How well do first-principles methods describe 1T-PtSe2 (P-3m1)?

Density: calculated: GGA-PBEsol 9.83 g/cm³; r²SCAN+rVV10 9.23 g/cm³; optB88-vdW 9.15 g/cm³; rev-vdW-DF2 9.498 g/cm³; vdW-DF-cx 9.76 g/cm³; PBE+D3(BJ) 9.883 g/cm³; HSE06+D3 10.25 g/cm³; optB86b-vdW 9.49 g/cm³; r²SCAN+D4 9.06 g/cm³; r²SCAN+D3(BJ) 9.325 g/cm³; rVV10 8.917 g/cm³ | lab: 9.53 g/cm³
Lattice constant a: calculated: rev-vdW-DF2 3.784 Å; r²SCAN+rVV10 3.73 Å; r²SCAN+D3(BJ) 3.731 Å; rVV10 3.828 Å; GGA-PBEsol 3.761 Å; PBE+D3(BJ) 3.772 Å | lab: 3.73 Å (CdI2 type, X-ray diffraction); 3.728 Å (Cd(OH)2 type, 293 K, X-ray powder diffraction)
Volume: calculated: rVV10 21.78 Å³/atom; PBE+D3(BJ) 19.77 Å³/atom; vdW-DF-cx 20.79 Å³/atom; r²SCAN+rVV10+SOC 21.26 Å³/atom; SCAN+rVV10 21.38 Å³/atom; optB86b-vdW 20.59 Å³/atom; r²SCAN+rVV10 21.16 Å³/atom; LDA 19.19 Å³/atom; r²SCAN+D3(BJ) 20.95 Å³/atom; PBE+rVV10L 20.76 Å³/atom; vdW-DF2 25.01 Å³/atom; r²SCAN+D4 21.56 Å³/atom; GGA-PBEsol 19.8 Å³/atom; HSE06+D3 19.04 Å³/atom | lab: 20.18 Å³/atom (diffraction)
Plasma energy: calculated: LDA 3.106 eV; PBE+D3(BJ) 2.932 eV; r²SCAN, from the optical spectrum 1.97 eV; r²SCAN+rVV10 0.95 eV | lab: 1.09 eV (in the basal plane, at 10 K, from infrared reflectivity, on a single crystal)
Lattice constant c: calculated: PBE+D3(BJ) 4.813 Å; GGA-PBEsol 4.848 Å; rVV10 5.163 Å; r²SCAN+rVV10 5.279 Å; r²SCAN+D3(BJ) 5.227 Å; rev-vdW-DF2 4.977 Å | lab: 5.081 Å (1T)